How well do first-principles methods describe coesite (SiO2)?

### Heat capacity at 300 K
| source | value | notes |
|---|---|---|
| first-order quasi-harmonic phonons in HSE06 (with r2SCAN's k-mesh correction) | 44.1 J/(K mol SiO2) | calculated |
| PBEsol, quasi-harmonic to first order, at constant pressure, with the electrons' part, if any | 45.3 J/(K mol SiO2) | calculated |
| r2SCAN, quasi-harmonic to first order, at constant pressure, with the electrons' part, if any | 44.1 J/(K mol SiO2) | calculated |
| lab | 43.51 J/(mol K) | heat capacity, coesite, 298 K |
| lab | 44.91 J/(mol K) | heat capacity, powder, 298.15 K, adiabatic calorimetry |
| lab | 45.45 J/(mol K) | heat capacity, 298.15 K, evaluated compilation |
| lab | 10.75 cal/(mol K) | heat capacity, coesite, 298 K |

### Bulk modulus
| source | value | notes |
|---|---|---|
| DFT (PBEsol) | 93 GPa | calculated |
| r2SCAN+rVV10 | 105 GPa | calculated |
| r2SCAN meta-GGA | 105 GPa | calculated |
| lab | 96 GPa | coesite, single crystal, isothermal, static compression |
| lab | 96.9 GPa | coesite, 298 K |
| lab | 101 GPa | coesite |